Computed values

[HSE06] chalcopyrite zinc tin arsenide (I-42d, tetragonal): computed least direct gap = 0.67 eV, computed band gap with spin-orbit coupling = 0.56 eV, density = 5.43 g/cm³, energy above competing phases = -83 meV/atom; vs experiment: band gap 0.7 eV, band gap 0.7 eV (polycrystal, thermal gap from Arrhenius slope of high-temperature conductivity), density 5.53 g/cm³ (298 K, pycnometry)
[r2SCAN+rVV10] RbSn2F5 (Imm2): computed least direct gap = 3.89 eV
[PBE] Li2Sr2BN3 (R-3m): computed least direct gap = 1.24 eV
[HSE06] tetragonal germanium disulfide (I-42d, tetragonal): computed least direct gap = 3.84 eV
[HSE06] chalcopyrite zinc silicon phosphide: computed least direct gap = 1.98 eV; vs experiment: smallest direct gap 2.96 eV (298 K)
[r2SCAN+rVV10] GdOBr (P4/nmm): computed least direct gap = 4.22 eV
[HSE06] cubic ordered LiBr0.75Cl0.25 (Pm-3m, cubic): computed least direct gap = 6.63 eV
[HSE06] KZrAsS (R3m): computed least direct gap = 1.66 eV, density = 3.99 g/cm³
[HSE06] orthorhombic TlSrI3 (Pnma, orthorhombic): computed least direct gap = 4.06 eV
[HSE06] zincblende silver iodide: computed least direct gap = 2.50 eV, computed band gap with spin-orbit coupling = 2.23 eV; vs experiment: band gap 2.8 eV (zincblende)
[HSE06] PbBi2OS3 (P4/nmm): computed least direct gap = 0.39 eV
[HSE06] hexagonal CsCdP (P-6m2, hexagonal): computed least direct gap = 0.99 eV, density = 4.66 g/cm³, energy above competing phases = 13 meV/atom
[r2SCAN] rhombohedral Ho3AlS6 (R3, rhombohedral) (remark: 4f levels left out): computed least direct gap = 2.82 eV
[r2SCAN+rVV10] Mg2OsH6 (R-3): computed least direct gap = 3.81 eV
[r2SCAN+U] tetragonal Ni2CrO5 (I41/amd, tetragonal): computed least direct gap = 0.76 eV
[r2SCAN+rVV10] rhombohedral NaNbTe2 (R3m, rhombohedral): computed least direct gap = 1.01 eV
[HSE06] monoclinic NaLiBa2F6 (P21/c, monoclinic): computed least direct gap = 9.02 eV
[HSE06] tetragonal LiAlSiTe4 (I-4, tetragonal): computed least direct gap = 2.63 eV
[r2SCANh] LiVSi2O6 pyroxene: computed least direct gap = 2.61 eV, density = 3.39 g/cm³
[HSE06+D3] HfSe2 (P-3m1): computed least direct gap = 2.05 eV, density = 7.84 g/cm³, energy above competing phases = -186 meV/atom; vs experiment: smallest direct gap 2.02 eV (1T, reflectivity), density 7.46 g/cm³
[r2SCAN] monoclinic manganese telluride (Cm, monoclinic): computed least direct gap = 1.09 eV; vs experiment: MnTe (NiAs type, P63/mmc): smallest direct gap 1.3 eV (approximate)
[HSE06] monoclinic MgBe2H6 (C2, monoclinic): computed least direct gap = 7.12 eV, density = 0.75 g/cm³, energy above competing phases = 35 meV/atom
[PBE] Ag2Te (P63/mmc): computed least direct gap = 2.71 eV
[HSE06] monoclinic SbAs3S6 (Pc, monoclinic): computed least direct gap = 2.72 eV
[HSE06] tetragonal In2AlBr6 (P-4, tetragonal): computed least direct gap = 3.26 eV
[r2SCAN+rVV10] Sr2CoTeO6 (P21/c): computed least direct gap = 1.44 eV
[r2SCAN+U] Mn9O10 (Cm): computed least direct gap = 0.73 eV
[HSE06] orthorhombic YSI (Pmmn, orthorhombic): computed least direct gap = 3.55 eV
[r2SCANh] rhombohedral thallium magnesium fluoride (R-3, rhombohedral): computed least direct gap = 5.44 eV, density = 5.30 g/cm³, energy above competing phases = 27 meV/atom
[HSE06] rhombohedral magnesium indium selenide (R-3m, rhombohedral): computed least direct gap = 1.29 eV
[HSE06] NiPS (P41212): computed least direct gap = 2.03 eV
[r2SCAN+U+rVV10] monoclinic Bi2MnAlO6 (Pc, monoclinic): computed least direct gap = 0.28 eV